Computed values

With r²SCAN, we obtain for Sr2MgMoO6 (C2/m) a Mg quadrupolar coupling constant C_Q (absolute value) of 0.513 MHz, a highest Mg NQR frequency of 0.145 MHz, an electric field gradient V_zz at Mo of 0.76 ×10²¹ V/m², a η_Q(Mo) of 0.35, a Mo quadrupolar coupling constant C_Q (absolute value) of 0.405 MHz and a highest Mo NQR frequency of 0.119 MHz.
Calculations on CuTi4N3 (P63/mmc) with r²SCAN yield an electric field gradient V_zz at Cu of -6.74 ×10²¹ V/m², a η_Q(Cu) of 0.00, a Cu quadrupolar coupling constant C_Q (absolute value) of 35.9 MHz and a highest Cu NQR frequency of 17.9 MHz.
With HSE06, we obtain for interstitial H in α-quartz SiO2 (P3221) a transition level ε(+/−) measured from the VBM of 5.12 eV and a transition level ε(+/−) measured down from the CBM of 2.66 eV.
With r²SCAN, we obtain for Ba3Ga2Si3 (Cmcm) an ε_2^inter(3 eV) of 12 and an ε_2^inter(5 eV) of 7.1.
With r²SCAN, we obtain for TiMoP2 (P-3m1) an ε_2^inter(3 eV) of 14 and an ε_2^inter(5 eV) of 11.
Calculations on K2Ni3Se4 (Fddd) with r²SCAN yield a unit cell dimension a of 6.006 Å, a cell length b of 10.46 Å, a lattice parameter c of 26.76 Å, a ρ of 4.508 g cm⁻³, an average nearest-neighbor distance ⟨d_NN⟩ of 2.576 Å and a minimum distance between any two atoms of 2.316 Å. As measured, it has a = 5.995, b = 10.468, c = 26.496 Å (cell quoted from ICSD, on the paper's own axes).
Calculations on LiSrP (P-6m2) with r²SCAN yield a DOS effective mass m_d* of the conduction band of 2.0 m_e, an effective density of states in the conduction band at 300 K of 6.9e+19 per cm³, an energy of the next conduction band above the lowest one of 3.02 eV, an effective mass of holes of 0.66 m_e, a m_h* (DOS) of 1.3 m_e and an effective valence band density of states (300 K) of 3.9e+19 per cm³.
With r²SCAN+U shifted to the HSE06 gap, we obtain for SrLaVO4 (I4mm) a long-wavelength index of refraction of 2.09, an optical dielectric constant of 4.37, an index of refraction at 589 nm of 2.15, a long-wavelength Δn of 0.025, a double refraction for 589 nm light of 0.036 and an optical absorption edge at 1 μm⁻¹ (direct transitions only) of 3.23 eV.
Calculations on a vacancy on the In sublattice (V_{In}) in InGa7As8 (F-43m) with r²SCAN with HSE06 band edges yield a transition level ε(2−/3−) measured from the VBM of 0.68 eV and a transition level ε(2−/3−) measured down from the CBM of 0.37 eV.
With PET-OMAD-S (machine-learned potential), we obtain for kesterite Cu2ZnSnS4 (+3.6% (001) biaxial strain, out-of-plane dimension fixed) a lowest optical phonon frequency at Γ (imaginary shown as negative) of 76.81 1/cm.
With r²SCAN, we obtain for Sr2Ca2Mg2AsP3 (Cm) (+1.5% shear strain between [001] and [010]) a lowest optical phonon frequency at Γ (imaginary shown as negative) of 84.06 1/cm.
Calculations on a random alloy of Ca0.369Sr0.631O (Fm-3m) with r²SCAN yield an alloy formation energy relative to the end members of 29.1 meV atom⁻¹, a regular solution parameter Ω of 0.250 eV per shared site, a ρ of 4.49 g cm⁻³ and a relative volume deviation from Vegard's law of 0.4 %.
Calculations on La4PS3 (I4/mmm) with r²SCAN+rVV10 yield a d_NN(La–P) of 2.92 Å and a d_NN(La–S) of 2.95 Å.
Calculations on ScPt on GaN(0001) with r²SCAN with HSE06 band edges (remark: this method failed its lab check) yield a barrier height Φ_Bn of 0.46 eV and a barrier height Φ_Bp of 2.70 eV.
Calculations on Cu2InAlS4 (I-42m) (T = 600 K) with r²SCAN yield a grain-interior phonon thermal conductivity parallel to a at 100 nm grain size of 1.7 W/mK, a grain-interior phonon thermal conductivity parallel to b at 100 nm grain size of 1.7 W/mK and a grain-interior phonon thermal conductivity parallel to c at 100 nm grain size of 1.4 W/mK.
With r²SCAN, we obtain for PdCu2Au (Fm-3m) an unscreened Drude ħω_p of 6.65 eV, a −ε_1/ε_2 at 633 nm of 0.67, a solar absorptance of an opaque sample of 30 %, a daylight transmittance of a 10 nm film of 32 % and an average imaginary part of the interband relative permittivity (800–2500 nm) of 26.